First-principles data

| Formula | Symmetry | Theory | Lowest optical phonon at the zone centre (negative if imaginary) [cm⁻¹] | Mean linear thermal expansion coefficient at 300 K [10⁻⁶/K] | Thermal expansion coefficient across the c axis at 300 K [10⁻⁶/K] | Mean Grüneisen parameter at 300 K | Heat capacity at constant pressure at 300 K [J/(mol K)] | Entropy at 298.15 K [J/(mol K)] | expt. |
|---|---|---|---|---|---|---|---|---|---|
| Te | P3121 | DFT-PBEsol | 80.20 | 13.91 | 18.68 | 1.091 | 24.86 | 48.80 | linear thermal expansion coefficient = 16.8 10⁻⁶/K (hexagonal, 293 K), linear thermal expansion coefficient = 27 10⁻⁶/K (in the basal plane, 293 to 333 K), Grüneisen parameter = 1.28 (298 K), heat capacity = 25.5 J/(mol K) (293 K), standard entropy = 49.7 J/(mol K) (298.15 K, evaluated compilation) |